Calculated properties

LaGdO3 (space group P3m1) / an estimate of Ce³⁺'s light (PBEsol ΔSCF and a learned potential's force constants) / estimated Ce³⁺ Stokes shift 0.23 eV / estimated bandwidth of each component of the Ce³⁺ emission doublet at 300 K 199 meV
LaLuO3 (space group Ibca) / an estimate of Ce³⁺'s light (r2SCAN+U ΔSCF and a learned potential's force constants) / estimated Ce³⁺ Stokes shift 0.50 eV / estimated bandwidth of each component of the Ce³⁺ emission doublet at 300 K 305 meV
BaSi4O9 (space group P-6c2) / an estimate of Ce³⁺'s light (PBEsol ΔSCF and a learned potential's force constants) / estimated Ce³⁺ Stokes shift 0.29 eV / estimated bandwidth of each component of the Ce³⁺ emission doublet at 300 K 224 meV
RbBa2Sr2Ca2H5S4 (space group C2/m) / an estimate of Ce³⁺'s light (r2SCAN+U ΔSCF and a learned potential's force constants) / estimated Ce³⁺ Stokes shift 0.36 eV / estimated bandwidth of each component of the Ce³⁺ emission doublet at 300 K 327 meV